With DD-r²SCANH, we obtain for BiInS3 (Cmc2_1) a calculated bandgap energy of 2.56 eV. In the lab, BiInS3 (Pnma) shows a band gap of 1.3 eV (film, 500 nm, optical absorption).